{"compound": "triclinic PbIrCl6", "space_group": "P-1", "method": "r²SCAN+rVV10", "hole effective mass at 22° from [1−11] [m0]": 1.3, "hole effective mass at 14° from [11−1] [m0]": 1.6, "effective mass of holes at 26° to the b-axis [m0]": 14}
{"compound": "cubic Sc12Ni6Au", "space_group": "Im-3", "method": "r²SCAN", "compression modulus [GPa]": 83}
{"compound": "CaGdPt2", "space_group": "P4/mmm", "method": "r²SCAN", "formation energy from the elements [eV atom⁻¹]": -1.10}
{"compound": "joegoldsteinite (MnCr2S4)", "system": "Va_{Mn}× center, Mn-rich limit", "method": "r²SCAN", "defect formation enthalpy ΔHf [eV]": 3.65}
{"compound": "tetragonal Ti8CoPd3", "space_group": "P4/mmm", "method": "v2-sregTM", "density of states within about 0.4 eV of the Fermi energy [states/eV per atom]": 0.746, "degree of spin polarisation around EF [%]": 2.23, "maximum site-projected spin moment [Bohr magnetons]": 0.928}
{"compound": "B1 ZnSe", "system": "+3% biaxial (001) strain at constant perpendicular cell length", "method": "HSE03", "remark": "without LO-TO splitting", "highest-frequency Γ mode without LO–TO splitting [cm⁻¹]": 50, "measured": "unstrained ZnSe (zinc blende, F-43m): highest zone-centre phonon = 205 cm⁻¹ (powder, 300 K, Raman scattering)"}
{"compound": "tetragonal ordered Sn0.2Si0.8C", "space_group": "I-4", "method": "WC", "remark": "doubtful: it includes the strain energy of another functional's geometry", "formation energy from the elements [eV atom⁻¹]": -0.01}
{"compound": "hexagonal LiBC", "space_group": "P63/mmc", "method": "r²SCAN shifted to the HSE06 gap", "refractive index at 589 nm (E ⊥ c)": 5.47, "refractive index n in the crystallographic c direction at λ = 589 nm": 3.94}
{"compound": "hexagonal YVB4", "space_group": "P6/mmm", "method": "MS1", "formation energy from the elements [eV atom⁻¹]": -0.64}
{"compound": "A15 Mo3Ge", "space_group": "Pm-3n", "system": "C_{i}× center, 32 atoms per supercell", "method": "SCAN", "density of states within about 0.4 eV of the Fermi energy [states/eV per atom]": 0.486}
{"compound": "Ag6TcCl12", "space_group": "R-3", "method": "r²SCAN+rVV10", "Ag 4d orbital occupancy per atom": 9.8, "occupied Ag 4d band centre relative to EF [eV]": -2.56, "Tc 4d orbital occupancy per atom": 5.2, "occupied Tc 4d band centre relative to EF [eV]": -3.51, "Cl 3p orbital occupancy per atom": 5.5, "occupied Cl 3p band centre relative to EF [eV]": -3.07}
{"compound": "cubic KF", "space_group": "Fm-3m", "method": "r²SCAN", "formation energy from the elements [eV atom⁻¹]": -2.93, "measured": "formation enthalpy = -567.3 kJ/mol (298 K)"}